{"compound": "CsBaAcCl6", "space_group": "P-31c", "method": "r²SCAN+rVV10", "formation energy relative to the convex hull [meV atom⁻¹]": 154, "cohesive energy (E_coh) [eV atom⁻¹]": 4.35, "D_calc [g/cc]": 3.26, "formation energy E_f calculated with spin–orbit coupling (SOC) [eV atom⁻¹]": -2.716}
{"compound": "Sc(OH)I2·5H2O", "space_group": "P-1, #2", "method": "r²SCAN+rVV10", "formation energy relative to the convex hull [meV atom⁻¹]": 0.0, "cohesive energy (E_coh) [eV atom⁻¹]": 3.78, "D_calc [g/cc]": 2.62, "formation energy E_f calculated with spin–orbit coupling (SOC) [eV atom⁻¹]": -1.285}
{"compound": "BaSr2Hf2O7", "space_group": "I4/mmm, #139", "method": "DFT-r2SCAN", "formation energy relative to the convex hull [meV atom⁻¹]": 12, "cohesive energy (E_coh) [eV atom⁻¹]": 6.71, "D_calc [g/cc]": 7.21, "formation energy E_f calculated with spin–orbit coupling (SOC) [eV atom⁻¹]": -3.526}
{"compound": "C14H14N4S4", "space_group": "C2/c, #15", "method": "r²SCAN+rVV10", "formation energy relative to the convex hull [meV atom⁻¹]": 251, "cohesive energy (E_coh) [eV atom⁻¹]": 4.74, "D_calc [g/cc]": 1.54}
{"compound": "Cs2SrSnO4", "space_group": "I-4", "method": "DFT-r2SCAN", "formation energy relative to the convex hull [meV atom⁻¹]": 58, "cohesive energy (E_coh) [eV atom⁻¹]": 4.23, "D_calc [g/cc]": 4.73, "formation energy E_f calculated with spin–orbit coupling (SOC) [eV atom⁻¹]": -2.008}
{"compound": "AmSbO4", "space_group": "P21/c, #14", "method": "DFT-r2SCAN", "formation energy relative to the convex hull [meV atom⁻¹]": 0.0, "cohesive energy (E_coh) [eV atom⁻¹]": 5.05, "D_calc [g/cc]": 8.99, "formation energy E_f calculated with spin–orbit coupling (SOC) [eV atom⁻¹]": -2.361}
{"compound": "Ag3NbCl2F6", "space_group": "C2/m, #12", "method": "DFT-r2SCAN", "formation energy relative to the convex hull [meV atom⁻¹]": 19, "cohesive energy (E_coh) [eV atom⁻¹]": 4.01, "D_calc [g/cc]": 4.54}
{"compound": "Li2CaRhF8", "space_group": "Cmmm, #65", "method": "DFT-r2SCAN", "formation energy relative to the convex hull [meV atom⁻¹]": 76, "cohesive energy (E_coh) [eV atom⁻¹]": 4.28, "D_calc [g/cc]": 3.49}
{"compound": "W17O47", "space_group": "P2/m, #10", "method": "r²SCAN+U", "remark": "One compound that might be among its lowest competing phases, W8O21 (from the Materials Project, space group Pbam, with 116 atoms in its primitive cell), went uncalculated, so the energy above the hull may be too low", "formation energy relative to the convex hull [meV atom⁻¹]": 0.0}
{"compound": "Ba8RhAs3I4", "space_group": "R-3m, #166", "method": "r²SCAN+rVV10", "formation energy relative to the convex hull [meV atom⁻¹]": 0.0, "cohesive energy (E_coh) [eV atom⁻¹]": 3.97, "D_calc [g/cc]": 5.00, "formation energy E_f calculated with spin–orbit coupling (SOC) [eV atom⁻¹]": -1.552}
{"compound": "CsCrTiF6", "space_group": "C2, #5", "method": "r²SCAN+U", "formation energy relative to the convex hull [meV atom⁻¹]": 8, "D_calc [g/cc]": 3.82}
{"compound": "C30H28F4N12O6", "space_group": "P-1, #2", "method": "r²SCAN+rVV10", "formation energy relative to the convex hull [meV atom⁻¹]": 298, "cohesive energy (E_coh) [eV atom⁻¹]": 4.94, "D_calc [g/cc]": 1.52}
{"compound": "CaLa2H8", "space_group": "Immm, #71", "method": "DFT-r2SCAN", "formation energy relative to the convex hull [meV atom⁻¹]": 6, "cohesive energy (E_coh) [eV atom⁻¹]": 3.29, "D_calc [g/cc]": 4.25}
{"compound": "NiPdO3", "space_group": "R-3, #148", "method": "r²SCAN+U", "formation energy relative to the convex hull [meV atom⁻¹]": 0.0, "D_calc [g/cc]": 6.86}
{"compound": "K2Ca2WO6", "space_group": "C2/m, #12", "method": "DFT-r2SCAN", "formation energy relative to the convex hull [meV atom⁻¹]": 49, "cohesive energy (E_coh) [eV atom⁻¹]": 5.44, "D_calc [g/cc]": 4.15, "formation energy E_f calculated with spin–orbit coupling (SOC) [eV atom⁻¹]": -2.626}
{"compound": "Li3SmS3", "space_group": "R-3, #148", "method": "DFT-r2SCAN", "remark": "4f levels left out", "formation energy relative to the convex hull [meV atom⁻¹]": 13, "D_calc [g/cc]": 3.16}
{"compound": "Rb2WOCl5", "space_group": "I4mm, #107", "method": "r²SCAN+U+rVV10", "formation energy relative to the convex hull [meV atom⁻¹]": 0.0, "D_calc [g/cc]": 3.86}
{"compound": "Cs3InO3", "space_group": "P21/c, #14", "method": "r²SCAN+rVV10", "formation energy relative to the convex hull [meV atom⁻¹]": 0.0, "cohesive energy (E_coh) [eV atom⁻¹]": 3.53, "D_calc [g/cc]": 5.43}
{"compound": "Pb3O4", "space_group": "P42/mbc", "method": "DFT-r2SCAN", "formation energy relative to the convex hull [meV atom⁻¹]": 0.0, "cohesive energy (E_coh) [eV atom⁻¹]": 4.00, "D_calc [g/cc]": 8.67, "formation energy E_f calculated with spin–orbit coupling (SOC) [eV atom⁻¹]": -1.059, "lab value": "cohesive energy = 3.3927 eV per atom (tetragonal, 0 K), density = 8.925 g/cm³, formation enthalpy = -172.4 kcal/mol (291 K)"}
{"compound": "Ga2Te5", "space_group": "Cmc21, #36", "method": "r²SCAN+rVV10", "formation energy relative to the convex hull [meV atom⁻¹]": 8, "cohesive energy (E_coh) [eV atom⁻¹]": 2.93, "D_calc [g/cc]": 5.70, "formation energy E_f calculated with spin–orbit coupling (SOC) [eV atom⁻¹]": -0.274, "lab value": "Ga2Te5 (tetragonal, I4/m): density = 5.85 g/cm³ (single crystal, directly measured density)"}
{"compound": "BiGa2AlSe6", "space_group": "C2/c, #15", "method": "r²SCAN+rVV10", "formation energy relative to the convex hull [meV atom⁻¹]": 65, "cohesive energy (E_coh) [eV atom⁻¹]": 3.50, "D_calc [g/cc]": 4.95, "formation energy E_f calculated with spin–orbit coupling (SOC) [eV atom⁻¹]": -0.612}
{"compound": "Sr3BiO3Cl3", "space_group": "Pnma, #62", "method": "DFT-r2SCAN", "formation energy relative to the convex hull [meV atom⁻¹]": 0.0, "cohesive energy (E_coh) [eV atom⁻¹]": 4.64, "D_calc [g/cc]": 4.64, "formation energy E_f calculated with spin–orbit coupling (SOC) [eV atom⁻¹]": -2.592}
{"compound": "CdZnGe2As4", "space_group": "I-4, #82", "method": "DFT-r2SCAN", "formation energy relative to the convex hull [meV atom⁻¹]": 10, "cohesive energy (E_coh) [eV atom⁻¹]": 2.90, "D_calc [g/cc]": 5.41}
{"compound": "C4H5AgN2", "space_group": "P21/c, #14", "method": "r²SCAN+rVV10", "formation energy relative to the convex hull [meV atom⁻¹]": 194, "cohesive energy (E_coh) [eV atom⁻¹]": 4.62, "D_calc [g/cc]": 2.69}
{"compound": "C2H8N10O4", "space_group": "P21/c, #14", "method": "r²SCAN+rVV10", "formation energy relative to the convex hull [meV atom⁻¹]": 495, "cohesive energy (E_coh) [eV atom⁻¹]": 3.98, "D_calc [g/cc]": 1.99}
{"compound": "K4AuICl2", "space_group": "P2/m, #10", "method": "r²SCAN+rVV10", "formation energy relative to the convex hull [meV atom⁻¹]": 51, "cohesive energy (E_coh) [eV atom⁻¹]": 3.03, "D_calc [g/cc]": 3.30, "formation energy E_f calculated with spin–orbit coupling (SOC) [eV atom⁻¹]": -1.563}
{"compound": "Rb2Sn2BiAs", "space_group": "P3m1, #156", "method": "r²SCAN+rVV10", "formation energy relative to the convex hull [meV atom⁻¹]": 24, "cohesive energy (E_coh) [eV atom⁻¹]": 2.76, "D_calc [g/cc]": 5.25, "formation energy E_f calculated with spin–orbit coupling (SOC) [eV atom⁻¹]": -0.391}
{"compound": "BaWN3", "space_group": "P1, #1", "method": "DFT-r2SCAN", "formation energy relative to the convex hull [meV atom⁻¹]": 45, "cohesive energy (E_coh) [eV atom⁻¹]": 5.66, "D_calc [g/cc]": 7.74, "formation energy E_f calculated with spin–orbit coupling (SOC) [eV atom⁻¹]": -0.773}
{"compound": "BaCaHfSnO6", "space_group": "F-43m, #216", "method": "DFT-r2SCAN", "formation energy relative to the convex hull [meV atom⁻¹]": 90, "cohesive energy (E_coh) [eV atom⁻¹]": 6.07, "D_calc [g/cc]": 6.86, "formation energy E_f calculated with spin–orbit coupling (SOC) [eV atom⁻¹]": -2.986}
{"compound": "Sn4PoSe3", "space_group": "Pm, #6", "method": "r²SCAN+rVV10", "formation energy relative to the convex hull [meV atom⁻¹]": 27, "cohesive energy (E_coh) [eV atom⁻¹]": 3.42, "D_calc [g/cc]": 6.53, "formation energy E_f calculated with spin–orbit coupling (SOC) [eV atom⁻¹]": -0.342}
{"compound": "Rb2LaNpSe4", "space_group": "P2/m", "method": "r²SCAN+rVV10", "formation energy relative to the convex hull [meV atom⁻¹]": 1, "cohesive energy (E_coh) [eV atom⁻¹]": 4.64, "D_calc [g/cc]": 5.45, "formation energy E_f calculated with spin–orbit coupling (SOC) [eV atom⁻¹]": -1.914}
{"compound": "MgZnTe2", "space_group": "P-4m2, #115", "method": "r²SCAN+rVV10", "formation energy relative to the convex hull [meV atom⁻¹]": 21, "cohesive energy (E_coh) [eV atom⁻¹]": 2.89, "D_calc [g/cc]": 4.66, "formation energy E_f calculated with spin–orbit coupling (SOC) [eV atom⁻¹]": -0.751}